Formula & Symmetry & Theory & Calculated VBM–CBM gap [eV] & experiment \\
\hline
Cs2LiScCl6 & Fm-3m & HSE06 & 5.38 & - \\
NaTl$_2$ScBr$_6$ & Fm-3m & r²SCAN+rVV10 & 3.46 & - \\
cubic Pb$_2$ScTaO$_6$ & - & r²SCAN & 3.07 & - \\
Y2ScInN4 & Cmme & rSCAN & 1.20 & - \\
KHgF$_3$ & Pnma & HSE06 & 2.83 & - \\
CaMgZr$_2$N$_4$ & R-3m & DD-r²SCANH with spin-orbit coupling & 1.83 & - \\
KOH·H2O & P21 & HSE06+D3 & 6.37 & - \\
Li$_4$ICl$_3$ & Pm-3m & rev-vdW-DF2 & 5.39 & - \\
BeHCl & Cmc2$_1$ & HSE06 & 6.80 & - \\
Ba$_2$NiAs$_2$ & Ibam & r²SCAN & 0.00 & - \\
Ba2PbO3 & P2 & HSE06 & 2.76 & - \\
CaB$_2$O$_3$F$_2$ & P31m & HSE06 & 8.86 & - \\
Ba$_2$BeAs$_2$ & Pnnm & HSE06 & 0.90 & - \\
Hg$_2$S & Pn-3m & PW91 & 0.00 & - \\
ZnGeTe2 & P3m1 & HSE06 & 1.53 & - \\
rock-salt AgCl & - & PBE & 0.90 & band gap 3.25 eV \\